We ran PET-OMat-S (machine-learned potential) on gamma-titanium monoaluminide in P4/mmm (pressure: 6 GPa) and found that its lowest optical phonon at the zone centre (negative if imaginary) is 290.5 cm⁻¹.
When AlLiSi in F-43m ((110) plane strained biaxially by +2%, remaining dimensions unchanged) is calculated with LDA, the lowest optical phonon at the zone centre (negative if imaginary) is 343.3 cm⁻¹.
When W2Ti in I4/mmm is calculated with r2SCAN, the lowest optical phonon at the zone centre (negative if imaginary) is 145.5 cm⁻¹.
When SnPb2S2Se in I4/mmm ((001)-plane biaxial strain: +0.75%) is calculated with PBEsol, the lowest optical phonon at the zone centre (negative if imaginary) is 24.01 cm⁻¹.
We ran PBEsol on B2PSb in R3m ((0001)-plane biaxial strain: +2%) and found that its lowest optical phonon at the zone centre (negative if imaginary) is 146.9 cm⁻¹.
When antifluorite dipotassium telluride is calculated with PET-OMAD-S (machine-learned potential), the lowest optical phonon at the zone centre (negative if imaginary) is 103.1 cm⁻¹.
When a 2D sheet of Zn2PBr is calculated with RPBE, the lowest optical phonon at the zone centre (negative if imaginary) is 52.93 cm⁻¹.
When a sheet of AlGa5Se6 (-0.75% biaxial strain in its plane) is calculated with PBE, the lowest optical phonon at the zone centre (negative if imaginary) is 52.94 cm⁻¹.
We ran GFN1-xTB (tight binding) on In2AlP2As in P3m1 and found that its lowest optical phonon at the zone centre (negative if imaginary) is 25.63 cm⁻¹.
We ran PBE on TaNb3As2P2 in Cm (-2.4% uniaxial strain along [010], other dimensions held) and found that its lowest optical phonon at the zone centre (negative if imaginary) is 127.0 cm⁻¹.
We ran PW91 on NiK2O2 in I4/mmm and found that its lowest optical phonon at the zone centre (negative if imaginary) is 86.24 cm⁻¹.
We ran PET-OMAD-S (machine-learned potential) on zinc blende gallium monoarsenide in F-43m (+2.4% uniaxial deformation along [110]) and found that its lowest optical phonon at the zone centre (negative if imaginary) is 248.1 cm⁻¹.
We ran GFN1-xTB (tight binding) on wurtzite boron monophosphide in P63mc ((0001) plane strained biaxially by +2%, remaining dimensions unchanged) and found that its lowest optical phonon at the zone centre (negative if imaginary) is 191.7 cm⁻¹.
When Mo2Nb in I4/mmm is calculated with LDA, the lowest optical phonon at the zone centre (negative if imaginary) is 194.2 cm⁻¹.
We ran AM05 on ordered Sc0.5Al0.5N in P3m1 ((0001)-plane biaxial strain: +2.4%) and found that its lowest optical phonon at the zone centre (negative if imaginary) is 232.9 cm⁻¹.
We ran PBEsol on VZrC2 in P-6m2 and found that its lowest optical phonon at the zone centre (negative if imaginary) is 271.7 cm⁻¹, its resistivity from phonons at 300 K (in the basal plane) is 46.58 μΩ cm, its resistivity from phonons at 300 K (along c) is 11.03 μΩ cm, its electron-phonon coupling constant λ is 0.301 and its electrons' mean free path at 300 K is 7.786 nm.
When NbAlHf2N4 in I-4m2 is calculated with SevenNet-l3i5 (machine-learned potential), the lowest optical phonon at the zone centre (negative if imaginary) is 67.62 cm⁻¹.
We ran PBEsol on ordered Cd0.5Hg0.5S in P-4m2 and found that its lowest optical phonon at the zone centre (negative if imaginary) is 34.00 cm⁻¹, its mean lattice thermal conductivity at 300 K is 2.049 W/(m K), its lattice thermal conductivity across the c axis at 300 K is 2.318 W/(m K), its lattice thermal conductivity along the c axis at 300 K is 1.510 W/(m K) and its mean lattice thermal conductivity at 300 K with a single isotope of each element is 2.071 W/(m K).
We ran PBEsol on 1T-palladium ditelluride ((0001)-plane biaxial strain: +1.2%) and found that its lowest optical phonon at the zone centre (negative if imaginary) is 77.33 cm⁻¹, its resistivity from phonons at 300 K (in the basal plane) is 17.28 μΩ cm, its resistivity from phonons at 300 K (along c) is 21.68 μΩ cm, its electron-phonon coupling constant λ is 0.514 and its electrons' mean free path at 300 K is 7.902 nm. Measurements on unstrained PdTe2 (CdI2 type, P-3m1) find a resistivity of 60 μΩ cm (ceramic, 300 K, electrical resistivity). Measurements on unstrained PdTe2 (CdI2-type trigonal, P-3m1) find a resistivity of 36.8 μΩ cm (single crystal, in the basal plane, 300 K, four-probe resistivity). Measurements on unstrained PdTe2 (P-3m1) find an electron–phonon coupling constant of 0.59 (polycrystal, by McMillan's formula, McMillan formula with mu* = 0.13).
When RuRhAgAl in F-43m is calculated with MACE-MPA-0 (machine-learned potential), the lowest optical phonon at the zone centre (negative if imaginary) is 133.1 cm⁻¹.
When rock-salt ScAs in Fm-3m (+1.2% biaxial strain in the (001) plane) is calculated with MACE-MPA-0 (machine-learned potential), the lowest optical phonon at the zone centre (negative if imaginary) is 203.3 cm⁻¹.
When Zn2HgS3 in I-4m2 is calculated with PBEsol, the lowest optical phonon at the zone centre (negative if imaginary) is 34.35 cm⁻¹.
We ran PBE on Cd4PtRh in I4/mmm and found that its lowest optical phonon at the zone centre (negative if imaginary) is 22.88 cm⁻¹.
We ran LDA on alpha-titanium in P63/mmc and found that its lowest optical phonon at the zone centre (negative if imaginary) is 107.3 cm⁻¹.